hexagonal Ti2AgZnGa2 in No. 187 (at a pressure of 12 GPa) was studied in HSE06 (remark: without LO-TO splitting), where its highest zone-center phonon equals 285 cm⁻¹.
Within vdW-DF3-opt2, CaSn2S3 in I4/mmm (remark: without LO-TO splitting) is found to have a highest zone-center phonon of 220 cm⁻¹.
cubic Mo3Pd in No. 223 was studied in PBEsol (remark: without LO-TO splitting), where its highest zone-center phonon equals 254 cm⁻¹.
orthorhombic Cs2AuAs in No. 63 (biaxial ε∥ = -0.75%, (001) plane) was studied in PBEsol (remark: without LO-TO splitting), where its highest zone-center phonon equals 206 cm⁻¹.
hexagonal lanthanum yttrium oxide in No. 194 was studied in PBEsol (remark: without LO-TO splitting), where its highest zone-center phonon equals 582 cm⁻¹.
Within MACE-MPA-0 (machine-learned potential), tetragonal Co2CuIn in No. 123 (remark: doubtful: it relaxed to a cell whose proportions differ from the given one's by over 8%; without LO-TO splitting) is found to have a highest zone-center phonon of 219 cm⁻¹.
Cs3BiO3 in P213 was studied in r2SCAN+rVV10 (remark: without LO-TO splitting), where its highest zone-center phonon equals 599 cm⁻¹.
Within PET-OMAD-S (machine-learned potential), BiGaTe3 in R3m (remark: without LO-TO splitting) is found to have a highest zone-center phonon of 138 cm⁻¹.
Within SevenNet-0 (machine-learned potential), rhombohedral CaSc2TiO6 in No. 148 (remark: without LO-TO splitting) is found to have a highest zone-center phonon of 611 cm⁻¹.
orthorhombic Co4CuAgAl2 in No. 65 ((001) plane strained biaxially by +4.5%, remaining dimensions unchanged) was studied in PET-OMat-S (machine-learned potential) (remark: without LO-TO splitting), where its highest zone-center phonon equals 297 cm⁻¹.
Within r2SCANh, delafossite CuGaO2 in R-3m (remark: without LO-TO splitting) is found to have a highest zone-center phonon of 740 cm⁻¹. Experiment gives it a highest zone-centre phonon of 729 cm⁻¹ (rhombohedral delafossite, Raman spectroscopy).
Within r2SCAN, tetragonal ordered Ir2NiAl0.5In2.5 in No. 139 (remark: without LO-TO splitting) is found to have a highest zone-center phonon of 272 cm⁻¹.
Within SevenNet-l3i5+D3(BJ) (machine-learned potential), NaPbHfNbO6 in F-43m (remark: without LO-TO splitting) is found to have a highest zone-center phonon of 877 cm⁻¹.
Within LDA, Bi2STeBr2 in P3m1 (on the lattice of Bi2STeCl2) (remark: without LO-TO splitting) is found to have a highest zone-center phonon of 258 cm⁻¹.
cubic InSn in No. 221 was studied in r2SCAN (remark: without LO-TO splitting), where its highest zone-center phonon equals 78 cm⁻¹.
Within PET-OMat-S (machine-learned potential), tetragonal CrMnPd6 in No. 123 (remark: without LO-TO splitting) is found to have a highest zone-center phonon of 211 cm⁻¹.
rhombohedral Na2PbHgCl6 in No. 146 was studied in r2SCAN (remark: without LO-TO splitting), where its highest zone-center phonon equals 240 cm⁻¹.
Within PBEsol, hexagonal NaGeP in No. 186 (remark: without LO-TO splitting) is found to have a highest zone-center phonon of 369 cm⁻¹.
SrRh3Zn2 in P6/mmm was studied in PBEsol (remark: without LO-TO splitting), where its highest zone-center phonon equals 282 cm⁻¹.
rhombohedral LiRhF6 in No. 148 was studied in r2SCAN (remark: without LO-TO splitting), where its highest zone-center phonon equals 647 cm⁻¹.
B8 barium oxide (uniaxial strain ε = -1.2% along [1-100]) was studied in PBEsol (remark: without LO-TO splitting), where its highest zone-center phonon equals 428 cm⁻¹. When unstrained BaO (Fm-3m) is measured, the highest zone-centre phonon is 146 cm⁻¹ (infrared TO mode).
Within r2SCAN, BaBiO2Cl in Cmcm (remark: without LO-TO splitting) is found to have a highest zone-center phonon of 563 cm⁻¹.
In3Al2Sb5 in Imm2 was studied in r2SCAN (remark: without LO-TO splitting), where its highest zone-center phonon equals 305 cm⁻¹.
triclinic KSbSeS in No. 2 was studied in r2SCAN+rVV10 (remark: without LO-TO splitting), where its highest zone-center phonon equals 319 cm⁻¹.